According to DFT (PBE), cubic Laves phase YIr<sub>2</sub> has an average volume per atom of 18.1 Å^3/atom. In the lab, it shows a volume of 17.58 Å³/atom (diffraction).
At the r2SCAN meta-GGA level, TiWRe<sub>2</sub> [Fm-3m, cubic] shows an average volume per atom of 15.1 Å^3/atom.
According to r2SCAN+U, Cs<sub>3</sub>NiO<sub>2</sub>(O<sub>2</sub>) [P1, triclinic] has an average volume per atom of 23.6 Å^3/atom.
According to PET-OMAD-S (machine-learned potential), Cu3Au-type ZrIr<sub>3</sub> (+1.5% equibiaxial strain in (001)) has an average volume per atom of 15.4 Å^3/atom. Experiment gives unstrained ZrIr3 (Pm-3m) a volume of 15.29 Å³/atom (diffraction).